magnesium germanium nitride (MgGeN₂) (I4̄2d, No. 122); evGW0 from r2SCAN; least direct gap by evGW0 4.66 eV [experiment: MgGeN2 (Pna21): band gap = 4.28 eV (film, optical transmittance)]
cesium auride (CsAu) (Pm3̄m, No. 221); evGW0 from PBE; least direct gap by evGW0 2.92 eV
La₂ZnNiO₆ (R3̄, No. 148); evGW0 from r2SCAN; least direct gap by evGW0 2.49 eV
γ-lithium phosphate; evGW0 from r2SCAN; least direct gap by evGW0 10.16 eV [experiment: band gap = 8.0 eV (γ, single crystal)]